Calculated properties

- cubic NbBaO$_{3}$: PBEsol unit-cell edge length a 4.073 Å, crystallographic density D$_{x}$ 6.838 g/cm³, average distance from each atom to its closest neighbor 2.205 Å [expt.: a = 4.085 Å (perovskite, first of two samples, powder diffraction)]
- In2Ga2N3Sb (space group Pm): r2SCAN unit-cell edge length a 5.951 Å, b lattice parameter 3.563 Å, lattice parameter c 6.434 Å, crystallographic density D$_{x}$ 6.488 g/cm³, average distance from each atom to its closest neighbor 2.085 Å, lattice angle β of the conventional cell 90.84 °
- GeH$_{2}$ClI (space group Pna2$_{1}$, no. 33): HSE06+D3 unit-cell edge length a 9.178 Å, b lattice parameter 4.620 Å, lattice parameter c 24.93 Å, crystallographic density D$_{x}$ 2.978 g/cm³, average distance from each atom to its closest neighbor 1.844 Å, minimum distance from I to its nearest neighbors 2.519 Å
- Al$_{2}$Ba$_{3}$O$_{6}$ (space group I4/mmm, no. 139): r2SCAN unit-cell edge length a 3.862 Å, lattice parameter c 21.78 Å, crystallographic density D$_{x}$ 5.743 g/cm³, average distance from each atom to its closest neighbor 2.112 Å
- ordered In$_{0.625}$Al$_{0.125}$Ga$_{0.25}$P$_{0.125}$As$_{0.875}$ (space group Pm, no. 6), -3% biaxial strain in the (100) plane: HSE06 unit-cell edge length a 8.531 Å, b lattice parameter 4.056 Å, lattice parameter c 11.51 Å, crystallographic density D$_{x}$ 5.406 g/cm³, average distance from each atom to its closest neighbor 2.503 Å, minimum distance from Ga to its nearest neighbors 2.428 Å
- Nb$_{2}$V$_{9}$ (space group C2/m, no. 12), at 6 GPa: r2SCAN unit-cell edge length a 14.21 Å, b lattice parameter 4.231 Å, lattice parameter c 5.036 Å, crystallographic density D$_{x}$ 7.067 g/cm³, average distance from each atom to its closest neighbor 2.563 Å, minimum distance from Nb to its nearest neighbors 2.626 Å
- In$_{6}$Se$_{5}$S (space group P3m1, no. 156), cadmium incorporated on the indium sublattice (Cd$_{\mathrm{In}}$) (site 2 of 6), 1 in 18: r2SCAN+D3(BJ) unit-cell edge length a 4.020 Å, lattice parameter c 24.76 Å, mean dopant-site bond length (CN = 4) 2.667 Å, per-atom volume change ΔV/V$_{0}$ -0.375 %
- PbCoIrO$_{6}$ (space group P$\bar{3}$1m, no. 162): r2SCAN unit-cell edge length a 5.033 Å, lattice parameter c 9.425 Å, crystallographic density D$_{x}$ 8.904 g/cm³, average distance from each atom to its closest neighbor 1.950 Å, average distance from Pb to its 6 nearest neighbors 2.274 Å
- sodium hexatitanate (space group C2/m, no. 12): B3LYP unit-cell edge length a 15.233 Å, b lattice parameter 3.731 Å, lattice parameter c 9.265 Å, angle β between lattice vectors a and c 99.05 °
- Sr2Ir2GaSi (space group P4mm), Cu substituting for Si, 1 in 4: r2SCAN unit-cell edge length a 4.278 Å, lattice parameter c 7.679 Å, mean dopant-site bond length (CN = 4) 2.585 Å, per-atom volume change ΔV/V$_{0}$ 0.849 %
- omega-zirconium: r2SCAN unit-cell edge length a 5.038 Å, lattice parameter c 3.159 Å, crystallographic density D$_{x}$ 6.547 g/cm³, average distance from each atom to its closest neighbor 2.992 Å [expt.: a = 5.036, c = 3.109 Å (ω, 298 K, metastable, retained after high pressure), density = 6.59 g/cm³ (ω)]
- CaSb (space group P$\bar{6}$2m, no. 189), silicon incorporated on the antimony sublattice (Si$_{\mathrm{Sb}}$) (site 2 of 2), 1 in 18: r2SCAN unit-cell edge length a 8.354 Å, lattice parameter c 6.427 Å, mean dopant-site bond length (CN = 8) 3.153 Å, per-atom volume change ΔV/V$_{0}$ -0.900 %
- lithium nitrate (space group R$\bar{3}$c, no. 167): BEEF-vdW unit-cell edge length a 4.779 Å, lattice parameter c 15.671 Å [expt.: a = 4.692, c = 15.206 Å (calcite type (NaNO3 structure), hexagonal cell, 293 K)]
- ordered In$_{0.125}$Ga$_{0.625}$Al$_{0.25}$As (space group R3m, no. 160): r2SCAN unit-cell edge length a 4.046 Å, lattice parameter c 79.47 Å
- NaNCO (space group R3m), at 12 GPa: PBEsol unit-cell edge length a 3.166 Å, lattice parameter c 15.10 Å, crystallographic density D$_{x}$ 2.470 g/cm³, average distance from each atom to its closest neighbor 1.457 Å, minimum distance from C to its nearest neighbors 1.180 Å, maximum first-shell bond length around carbon 1.222 Å [expt.: NaNCO (F5_1 type, R3m) at ambient pressure: density = 1.937 g/cm³; NaNCO (R3m) at ambient pressure: a = 3.576, c = 15.1 Å]
- TiBr2 (space group P-3m1): optB86b-vdW unit-cell edge length a 3.603 Å, lattice parameter c 6.494 Å [expt.: a = 3.629, c = 6.492 Å (CdI2 type)]
- orthorhombic indium monosulfide: PBEsol unit-cell edge length a 4.384 Å, b lattice parameter 10.68 Å, lattice parameter c 3.949 Å, crystallographic density D$_{x}$ 5.278 g/cm³, average distance from each atom to its closest neighbor 2.516 Å, average distance from In to its 4 nearest neighbors 2.609 Å [expt.: a = 4.443, b = 10.642, c = 3.94 Å (diffraction, on the paper's own axes), density = 5.18 g/cm³]
- YRh4CuGa2 (space group P4/mmm): r2SCAN unit-cell edge length a 4.344 Å, lattice parameter c 6.231 Å, crystallographic density D$_{x}$ 9.936 g/cm³, average distance from each atom to its closest neighbor 2.634 Å
- AlGeO$_{3}$ (space group P$\bar{3}$1m, no. 162): HSE06 unit-cell edge length a 4.817 Å, lattice parameter c 5.793 Å, crystallographic density D$_{x}$ 4.212 g/cm³, average distance from each atom to its closest neighbor 1.801 Å, average distance from Ge to its 3 nearest neighbors 1.778 Å
- In$_{7}$P$_{2}$As$_{3}$Sb$_{2}$ (space group R3m, no. 160), +0.5% uniaxial strain along [0001]: r2SCAN unit-cell edge length a 4.363 Å, lattice parameter c 75.48 Å, crystallographic density D$_{x}$ 5.341 g/cm³, average distance from each atom to its closest neighbor 2.640 Å, minimum distance from Sb to its nearest neighbors 2.757 Å, maximum first-shell bond length around antimony 2.841 Å
- Cd2SnO4 (space group Pbam), +1.2% biaxial strain in the (100) plane: HSE06 unit-cell edge length a 5.513 Å, b lattice parameter 10.09 Å, lattice parameter c 3.233 Å, crystallographic density D$_{x}$ 7.525 g/cm³, average distance from each atom to its closest neighbor 2.122 Å, minimum distance from Cd to its nearest neighbors 2.243 Å [expt.: Cd2SnO4 (Pbam): a = 5.546, b = 9.888, c = 3.193 Å (diffraction, on the paper's own axes)]
- WMoSSe3 (space group Pm), +1.6% uniaxial strain along [010]: r2SCAN+D3(BJ) unit-cell edge length a 5.637 Å, b lattice parameter 3.320 Å, lattice parameter c 12.87 Å, crystallographic density D$_{x}$ 7.569 g/cm³, average distance from each atom to its closest neighbor 2.464 Å, minimum distance from Mo to its nearest neighbors 2.406 Å
- vulcanite copper monotelluride: r2SCAN unit-cell edge length a 3.315 Å, b lattice parameter 3.963 Å, lattice parameter c 7.353 Å [expt.: a = 3.15 Å (powder X-ray diffraction, on the paper's own axes)]
- VFeF6 (space group R-3): PBEsol unit-cell edge length a 5.346 Å, lattice parameter c 13.30 Å, crystallographic density D$_{x}$ 3.342 g/cm³, average distance from each atom to its closest neighbor 1.883 Å, minimum distance from F to its nearest neighbors 1.870 Å, maximum first-shell bond length around fluorine 1.970 Å
- FrK3I4 (space group No. 65): r2SCAN unit-cell edge length a 10.42 Å, b lattice parameter 14.67 Å, lattice parameter c 5.154 Å, crystallographic density D$_{x}$ 3.574 g/cm³, average distance from each atom to its closest neighbor 3.588 Å
- Al$_{2}$Ga$_{4}$InAs$_{7}$ (space group R3m, no. 160): r2SCAN unit-cell edge length a 4.054 Å, lattice parameter c 69.64 Å, crystallographic density D$_{x}$ 4.886 g/cm³, average distance from each atom to its closest neighbor 2.465 Å